{"formula": "BaAcGaO4", "sg": "No. 107", "xc": "r2SCAN+D3(BJ)", "electron band mass [m₀]": 0.52}
{"formula": "CoPdCu2N", "sg": "No. 123", "xc": "GGA-PBEsol", "cell volume per atom [Å3/atom]": 10.9}
{"formula": "Sc2Fe3Si", "sg": "No. 194", "xc": "r²SCAN", "phonon free energy Fph(50 K) [meV/atom]": 42, "phonon free energy Fph(100 K) [meV/atom]": 40, "phonon free energy Fph(200 K) [meV/atom]": 29, "phonon free energy Fph(298 K) [meV/atom]": 7, "phonon free energy Fph(600 K) [meV/atom]": -100, "phonon free energy Fph(1000 K) [meV/atom]": -301}
{"formula": "orthorhombic barium plumbate", "case": "mobile electrons", "xc": "r2SCAN + SOC", "remark": "The undoped crystal's own electrons and holes change the coefficient by 10 μV/K or more up to 10¹⁸ per cm³ at 300 K, up to 10¹⁹ at 600 K and up to 10²⁰ at 900 K, and the second set's often at heavier doping and lower temperature too. Those values hang on the gap, and on giving electrons and holes the same relaxation time. r2SCAN usually makes a gap too narrow. HSE06 gives these bands a gap of 0.49 eV", "peak relaxation-time-normalized power factor at 300 K [×10¹⁰ W/(m K² s)]": 3.2, "peak relaxation-time-normalized power factor at 600 K [×10¹⁰ W/(m K² s)]": 9.0, "peak relaxation-time-normalized power factor at 900 K [×10¹⁰ W/(m K² s)]": 16}
{"formula": "YIn7", "sg": "No. 225", "xc": "r²SCAN", "calculated energy band gap [eV]": 0.00}
{"formula": "Y2Mg2Cu3", "sg": "No. 12", "xc": "r²SCAN", "Y 4d partial density of states at the Fermi level per eV per Y atom": 1.02, "Cu 3d partial density of states at the Fermi level per eV per Cu atom": 0.075}
{"formula": "AcAgHg2F8", "sg": "No. 119", "xc": "r²SCAN", "E_above_hull [meV/atom]": 56, "cohesive energy [eV/atom]": 3.67, "ρ_calc [g/cm³]": 7.93, "formation energy E_f calculated with spin–orbit coupling (SOC) [eV/atom]": -2.455}
{"formula": "amorphous germanium-tellurium-sulfur (21 at.% Ge, 35 at.% Te and 44 at.% S)", "xc": "r2SCAN+rVV10", "remark": "a learned potential made the glass; the alloy has partly unmixed", "static relative permittivity": 11.5}
{"formula": "YMnFeGe2", "sg": "No. 119", "xc": "TM", "DOS within ~0.4 eV of EF [states/eV per atom]": 0.609, "spin polarization P close to the Fermi level [%]": 10.71, "maximum spin magnetic moment on a single atom [Bohr magnetons]": 2.730}
{"formula": "TiNbW2Al12", "sg": "No. 47", "xc": "GGA-PBEsol", "formation energy per atom [eV/atom]": -0.28}
{"formula": "chalcopyrite cadmium silicon arsenide", "xc": "Boltzmann equation in r2SCAN", "off-diagonal share of the lattice thermal conductivity at 300 K from r2SCAN Boltzmann transport [%]": 1.53, "max/min LTC anisotropy at 300 K (DFT-r2SCAN + BTE)": 1.12, "lattice thermal conductivity along the least conductive direction at 300 K (BTE, r2SCAN) [W/m-K]": 7.04, "mean ratio of phonon line width to phonon frequency at 300 K (DFT-BTE, r2SCAN) [%]": 0.99, "average κL at 300 K (BTE, r2SCAN) [W/m-K]": 7.60, "r²SCAN κl,avg at T = 300 K and grain size d = 50 nm [W/m-K]": 2.4}
{"formula": "Ba7SiO4(BO3)3Br", "sg": "No. 186", "xc": "r2SCAN shifted to the HSE06 gap", "refractive index in the long-wavelength limit": 1.80, "clamped-ion dielectric permittivity ε(∞)": 3.23, "n(589 nm)": 1.82, "long-wavelength birefringence": 0.025, "optical anisotropy Δn (589 nm)": 0.027, "constringence": 50}
{"formula": "silver sulphide (Ag2S)", "sg": "No. 63", "xc": "GW (G₀W₀@r2SCAN)", "quasiparticle renormalization factor Z at the VBM": 0.76}
{"formula": "HgBeSe2", "sg": "No. 33", "case": "substitutional La on the Hg site, at the chemical potential limit most favorable to the defect", "xc": "r2SCAN with HSE06 band edges", "formation energy in the +1 charge state with the Fermi level at the valence band maximum [eV]": 0.48, "formation energy in the -1 charge state with the Fermi level at the valence band maximum [eV]": 4.03}
{"formula": "InGaAsP", "sg": "No. 115", "case": "+1.5% [001] uniaxial strain, lateral dimensions fixed", "xc": "r2SCAN-L", "strain energy per atom [meV/atom]": 2.315, "uniaxial tensile stress (negative in compression) [GPa]": 1.685}
{"formula": "PtPd2Ag3", "sg": "No. 164", "xc": "HSE", "shear modulus (VRH average) [GPa]": 42.92, "E_VRH [GPa]": 116.6, "single-crystal elastic constant C11 [GPa]": 209.7, "single-crystal elastic constant C12 [GPa]": 105.6, "single-crystal elastic constant C13 [GPa]": 96.08, "single-crystal elastic constant C33 [GPa]": 218.8}
{"formula": "RbGaH2", "sg": "No. 62", "case": "300 K", "xc": "r²SCAN", "percentage ratio of third-order to harmonic forces under classical thermal sampling": 22}
{"formula": "Ga4P2AsSb", "sg": "No. 156", "case": "+2% [1-100] uniaxial strain, lateral dimensions fixed", "xc": "r²SCAN", "lowest zone-center optical phonon frequency (negative if imaginary) [cm^-1]": 44.70}
{"formula": "AgBiP2Se6", "sg": "No. 148", "xc": "GGA-PBEsol", "calculated energy band gap [eV]": 1.16, "measured": "band gap = 1.4 eV (powder, 295 K, diffuse reflectance)"}
{"formula": "Sr3Si2SnGe", "sg": "Imm2", "xc": "PET-OMat-S (machine-learned potential)", "lowest zone-center optical phonon frequency (negative if imaginary) [cm^-1]": -49.02}
{"formula": "CuSi64", "sg": "R-3m", "xc": "r²SCAN", "remark": "metallic, and in good metals electrons carry most of the heat", "bulk modulus divided by modulus of rigidity": 1.67, "longitudinal acoustic velocity [km s⁻¹]": 8.56, "speed of sound (transverse waves) [km s⁻¹]": 4.95, "average sound velocity [km s⁻¹]": 5.49, "ΘD [K]": 603, "amorphous limit of the lattice thermal conductivity [W/m-K]": 1.4}
{"formula": "NaSc2ZrO2N2", "sg": "No. 166", "case": "spin-restricted", "xc": "r²SCAN", "formation energy per atom [eV/atom]": -2.59}
{"formula": "Be3Mn4Ge3O12S", "sg": "No. 218", "xc": "r2SCAN+U", "bulk elastic modulus [GPa]": 111}
{"formula": "Ru3B", "sg": "No. 63", "xc": "r²SCAN", "unscreened Drude plasma energy [eV]": 5.11, "smallest principal value of unscreened ħω_p [eV]": 3.85, "plasmonic quality factor −ε1/ε2 at 633 nm": 0.35, "solar absorptivity of the opaque material [%]": 30, "VLT (10 nm film) [%]": 13, "width of the hyperbolic frequency range [eV]": 0.00}
{"formula": "(112) CeHSe surface", "sg": "No. 109", "xc": "r²SCAN", "surface energy per unit area [J/m^2]": 0.82}
{"formula": "Sc6AlBi2", "sg": "No. 189", "xc": "r²SCAN", "average imaginary part of the interband relative permittivity (800–2500 nm)": 20}
{"formula": "LaxY1−xVO4 (x = 0.375)", "sg": "No. 141", "case": "substitutionally disordered alloy", "xc": "r²SCAN", "formation energy per atom [eV/atom]": -3.28}
{"formula": "Cs2TlGe2I7", "sg": "No. 12", "xc": "r2SCAN+rVV10", "E_above_hull [meV/atom]": 50, "cohesive energy [eV/atom]": 2.70, "ρ_calc [g/cm³]": 4.85, "formation energy E_f calculated with spin–orbit coupling (SOC) [eV/atom]": -0.820}
{"formula": "Ca8Mg2Pd", "sg": "No. 12", "xc": "r²SCAN", "remark": "metallic, and in good metals electrons carry most of the heat", "bulk modulus divided by modulus of rigidity": 2.31, "longitudinal acoustic velocity [km s⁻¹]": 4.19, "speed of sound (transverse waves) [km s⁻¹]": 2.19, "average sound velocity [km s⁻¹]": 2.45, "ΘD [K]": 224, "amorphous limit of the lattice thermal conductivity [W/m-K]": 0.45}
{"formula": "Ca2MgSe3", "sg": "No. 9", "xc": "HSE", "calculated energy band gap [eV]": 3.86}
{"formula": "TlAlTiO4", "sg": "No. 44", "xc": "r²SCAN", "electron effective mass for density of states calculations [m₀]": 0.62, "effective density of states in the conduction band at 300 K [cm⁻³]": 1.2e+19, "energy separation to the next conduction band [eV]": 0.58, "mh* [m₀]": 7.7, "mdh* [m₀]": 10, "hole effective density of states (Nv) at 300 K [cm⁻³]": 8.4e+20}
{"formula": "V-phase Nb4Ni4Si7", "xc": "r²SCAN", "free-carrier plasma frequency [eV]": 2.20, "root mean square (RMS) electron velocity on the Fermi surface [×10⁵ m/s]": 2.32, "ρ·λ [×10⁻¹⁶ Ω m²]": 26.9, "minimum unscreened plasma frequency [eV]": 2.18, "largest principal plasma frequency [eV]": 2.20, "ρλ along the most favorable axis [×10⁻¹⁶ Ω m²]": 26.3}